First-principles data

Formula  Space group  System  measured  Method  Computed band-gap energy [eV]
OSb2TiZr  C2/m, No. 12  -  -  hybrid DFT (HSE06)  0.0
digallium pentatelluride  I4/m, No. 87  +1.2% shear strain between [001] and [110]  Ga2Te5 (I4/m): smallest direct gap 1.36 eV (film, optical absorption corrected for scattering)  SCAN  1.2
OTi6  P-31m, No. 162  +2% biaxial strain in the (11-20) plane  -  PBEsol+DMFT  0.0
As2In4PSb  P-4m2, No. 115  -  -  DFT-LDA  0.0
Hf3GeSi2O12  C2/c  -  -  hybrid DFT (HSE06)  6.5
La5N6Ta  C2/m, No. 12  -  -  hybrid DFT (HSE06)  0.0
InMg2Ru2  Cmmm, No. 65  -  -  DFT (r2SCAN)  0.0
LaPdSb2  P4/nmm, No. 129  on the lattice of UPdSb2  -  hybrid DFT (HSE06)  0.0
Sc2Zr2Ag  I4/mmm  -  -  rev-vdW-DF2  0.0
Al4S2Se3  C2/m, No. 12  on the lattice of In4Se3S2  -  hybrid DFT (HSE06)  0.0
Ce2NNiZn  P4/mmm, No. 123  -  -  hybrid DFT (HSE06)  0.0
Al12CoMg16  Cm, No. 8  -  -  DFT (r2SCAN)  0.0
C14H11NO2  P-1, No. 2  -  -  hybrid DFT (HSE06)  3.6
CeNpRb2S4  P2/m, No. 10  -  -  hybrid DFT (HSE06)  2.1
Ca2SnTe3  Immm, No. 71  -  -  revTPSS  1.3
Al4Ga2LaPd  P4/mmm, No. 123  -  -  optB86b-vdW  0.0
CCoKO7P  P-1, No. 2  -  -  hybrid DFT (HSE06)  2.5
Cu2MnSe4Si  I-42m, No. 121  -  -  DFT (r2SCAN)  0.9
Bi2BrCeO4  P4/mmm, No. 123  -  -  hybrid DFT (HSE06)  0.0
β1-Cu3Al  Fm-3m  +0.5% uniaxial strain along [111]  -  hybrid DFT (HSE06)  0.0
Pd5SbY  P4/mmm, No. 123  -  -  hybrid DFT (HSE06)  0.0
AsBrO4Sr2  Pbcm, No. 57  -  -  hybrid DFT (HSE06)  5.2
InNZr2  R-3m, No. 166  -  -  HSE12s  0.0
AcFeO3  Pm-3m, No. 221  -  -  r2SCAN+U  2.8